Computed values

Calculations on trigonal Hf5NbC3 (P31m) with PBEsol+DMFT yield a γ of 19.305 mJ/(mol K²).
Calculations on tetragonal TiVCo2Bi2 (P-4m2) (cell parameters taken from TiVCo2Sb2) with PBEsol+DMFT yield a γ of 53.418 mJ/(mol K²).
With PBEsol+DMFT, we obtain for monoclinic In3TiSn2O6 (C2/c) a γ of 14.77 mJ/(mol K²).
With PBEsol+DMFT, we obtain for the (110) surface of Zr2TaFe (P4mm) (4.4 Å film) a γ of 17.872 mJ/(mol K²).
Calculations on HfTi2AlB (P4/mmm) with PBEsol+DMFT yield a γ of 7.940 mJ/(mol K²).
With PBEsol+DMFT, we obtain for orthorhombic NbWB2 (Amm2) a γ of 3.880 mJ/(mol K²).
With PBEsol+DMFT, we obtain for orthorhombic Ti5Ni6Cu (Immm) a γ of 33.92 mJ/(mol K²).
Calculations on trigonal VW3Se5Te3 (P3m1) with PBEsol+DMFT yield a γ of 26.82 mJ/(mol K²).
With PBEsol+DMFT, we obtain for tetragonal Sc5Ru4Ga (P4/mmm) a γ of 13.77 mJ/(mol K²).
Calculations on C40 titanium disilicide (TiSi2) (P6222) (4.5 GPa) with PBEsol+DMFT yield a γ of 3.150 mJ/(mol K²). Measurements on TiSi2 (Fddd) find a Sommerfeld coefficient of 3.36 mJ/(mol K²) (from 1.6 to 22 K, from the heat capacity, on a single crystal).
Calculations on monoclinic Ca2Pd2AsP (Cm) with PBEsol+DMFT yield a γ of 6.726 mJ/(mol K²).
With PBEsol+DMFT, we obtain for NbIr2Co (Cmcm) a γ of 5.556 mJ/(mol K²).
With PBEsol+DMFT, we obtain for tetragonal SrCuNiP2 (I-4m2) a γ of 4.465 mJ/(mol K²).
With PBEsol+DMFT, we obtain for hexagonal V4SnC2Se (P-6m2) a γ of 17.696 mJ/(mol K²).
With PBEsol+DMFT, we obtain for orthorhombic V2Mn3Al (Cmmm) (-0.8% uniaxial deformation along [100]) a γ of 49.062 mJ/(mol K²).
With PBEsol+DMFT, we obtain for IrRh2Zn (I-4m2) a γ of 6.936 mJ/(mol K²).